Calculated properties

Nb2MoO8 (Cmm2), -2.4% uniaxial deformation along [010] | hybrid DFT (HSE06) | length of lattice vector a: 3.792 Å | cell parameter along the b axis: 19.99 Å | unit-cell parameter c: 3.980 Å | crystallographic density Dx: 4.510 g cm⁻³ | average Poisson strain: 0.781 %
Ta5Se2 (I4/mmm) | DFT (r2SCAN) | energy of the highest-frequency phonon mode: 26 meV
non-crystalline Al0.52Ti0.26Zr0.13Bi0.09O1.695 | DFT (r2SCAN) (remark: a learned potential made the glass) | ε(0): 16.638
Al2Sn(BO3)2F2(101) surface (I4_1/amd) | DFT (r2SCAN) | surface energy γ: 0.81 J/m²
CaZn2As2 (P-3m1) | DFT (r2SCAN) | lattice dilation term of the bandgap temperature coefficient at 300 K: -0.07 meV/K | thermal-expansion term of the zero-point band-gap renormalisation: -13 meV | thermal expansion contribution to the band gap renormalization at 300 K (including zero-point expansion): -25 meV
bismuth orthoniobate (BiNbO4) (Cmc2_1) | DFT (r2SCAN) (remark: signs depend on the cell's orientation) | NLO coefficient d33: 18.0 pm/V | NLO coefficient d31: 8.91 pm/V | NLO coefficient d32: -2.27 pm/V
C11H19NO5 (P21) | r2SCAN+rVV10 | V/N: 8.2 Å3/atom
LaY2Ru (Pnma) | DFT (r2SCAN) | n(Ru 4d) per atom summed over filled states: 7.4 | centroid of the occupied Ru 4d PDOS (EF = 0): -2.14 eV
YCu2Zn3 (P6/mmm) | DFT (r2SCAN) | V/N: 15.6 Å3/atom
trilithium tantalate (Li3TaO4) (Pmn2_1) | DFT (r2SCAN) | elastic tensor component C11: 123 GPa | elastic tensor component C12: 49.7 GPa | elastic tensor component C13: 51.5 GPa | elastic tensor component C22: 116 GPa | elastic tensor component C23: 50.1 GPa | elastic tensor component C33: 63.8 GPa
Ni2Pd5Al (Pbam) | DFT (r2SCAN) | electric field gradient (EFG) Vzz at nickel nuclei: -5.72 ×10²¹ V/m² | EFG asymmetry parameter η at the Ni site: 0.03 | size of the Ni NMR quadrupolar coupling CQ: 22.4 MHz | highest-frequency Ni NQR line: 11.2 MHz | electric field gradient (EFG) Vzz at aluminum nuclei: 1.39 ×10²¹ V/m² | EFG asymmetry parameter η at the Al site: 0.64
NaGaGeO4 (I-4) | DFT (r2SCAN) | ΔEf: -1.98 eV/atom
Zr3Co2Ga4 (P-6) | DFT (r2SCAN) | G-modulus: 71.5 GPa | Young's modulus: 183 GPa | transverse contraction ratio: 0.28 | crystallographic density Dx: 7.69 g cm⁻³ | bulk modulus B: 138 GPa | elastic anisotropy (universal index): 0.70
Tb2TiO5 (Pnma), 600 K | DFT (r2SCAN) | lattice thermal conductivity along the a axis: 3.0 W/m-K | lattice thermal conductivity along the b axis: 5.3 W/m-K | lattice thermal conductivity along the c axis: 3.4 W/m-K
ordered Cu2HgSi0.5Ge0.5S4 (Pm) | DFT-PBEsol | minimum optical phonon frequency ω_min at the Γ point (imaginary modes negative): 32.95 cm^-1
Sc4Zr5 (I4/mmm) | DFT (r2SCAN) | 450 nm reflectance: 50 % | 550 nm reflectance: 51 % | 633 nm reflectance: 59 % | 650 nm reflectance: 60 %
CsAgGa2Br8 (P-3) | r2SCAN+rVV10 | electron effective mass in the ab plane: 0.38 m_e | effective mass of electrons along the crystallographic c axis: 0.40 m_e
CoNi3(001) surface (Pmmm), top layer Ni, then Ni and Co | DFT (r2SCAN) | vacuum work function: 4.33 eV
C20H14Co (P-1) | hybrid DFT (HSE06) | theoretical bandgap: 1.83 eV
V3Zn6Al2Ga (C2/m), at a pressure of 4 GPa | hybrid DFT (HSE06) | N(E) within ~0.4 eV of EF: 0.227 states/eV per atom
Y2Fe14Co3 (R-3m) | DFT (r2SCAN) | total magnetic moment per atom: 2.18 Bohr magnetons per atom
Pt2RhSe6 (C2/m) | r2SCAN+rVV10 | 450 nm reflectance: 54 % | 550 nm reflectance: 50 % | 633 nm reflectance: 48 % | 650 nm reflectance: 48 %
NiNbVO6 (P1) | SevenNet-l3i5 (machine-learned potential) (remark: doubtful; without LO-TO splitting) | ω_max(Γ): 886 cm^-1
AgZnCdTlS4 (Ama2) | hybrid DFT (HSE06) | theoretical bandgap: 1.39 eV
2H-BaCoO3 (P63/mmc) | r2SCAN+U | V/N: 13.2 Å3/atom; vs experiment: BaCoO3 (P-6m2): volume = 13.11 Å³/atom (diffraction)
Cd4TeSe3 (R3m), interstitial Te, in the growth that favours it most | r2SCAN+rVV10 with HSE06 band edges | formation energy (EF = Eg/2): 1.93 eV
2H-WS2 (P63/mmc), (0001) surface | r2SCAN+D4 | E_vac − E_VBM: 5.51 eV; vs experiment: WS2 (R3m): surface ionisation energy = 5.74 eV (film, 1 layer)
β-SrGe(PO4)2 | a calculation of effective masses (r2SCAN on HSE06's structure, without spin-orbit coupling) | splitting between the top two valence bands at the VBM: 0.47 eV
CuCdAlTe3 (Cm), Li on Cd's site | r2SCAN+rVV10 with HSE06 band edges | charge-state transition level (0/−1) referenced to the VBM: 0.15 eV | charge-state transition level (0/−1) under the CBM: 1.36 eV
Cs2RbGa9 (I-4m2) | DFT (r2SCAN) | electron effective mass in the ab plane: 0.14 m_e | effective mass of electrons along the crystallographic c axis: 0.45 m_e
hexagonal dilithium peroxide (P6_3/mmc) | hybrid DFT (HSE06) | theoretical bandgap: 4.69 eV; vs experiment: optical gap = 3.0 eV (powder, 295 K, UV/Vis diffuse reflectance)
CuMgVO4 (Cmcm) | hybrid DFT (HSE06) | theoretical direct band gap: 3.04 eV | crystallographic density Dx: 4.34 g cm⁻³ | signed distance to the hull of all other phases (positive above): 32 meV/atom